With revPBE+D3, we obtain for chalcopyrite AgFeSe2 (I-42d) a μ_spin(Fe) of 2.99 Bohr magnetons.
Calculations on Fe2BP3O12 (P63/m) (r2SCAN+U relaxed structure) with r2SCAN with its own U and V yield a μ_spin(Fe) of 4.06 Bohr magnetons.
With revPBE, we obtain for cubanite (CuFe2S3) (Pnma) a μ_spin(Fe) of 2.89 Bohr magnetons. Experimentally, it has an ordered moment of 3.2 μB (orthorhombic cubanite, single crystal, for Fe, neutron diffraction).
Calculations on tetragonal FeTe (P4/nmm) with GGA-PBE yield a μ_spin(Fe) of 2.37 Bohr magnetons. Measurements on FeTe (P4/nmm) find an ordered moment of 2 μB (for Fe, approximate value, slight excess Fe, neutron diffraction).
With vdW-DF3-opt2, we obtain for γ′-Fe4N a μ_spin(Fe) of 2.95 Bohr magnetons. Experimentally, it has an ordered moment of 2 μB (for Fe, face-centre site).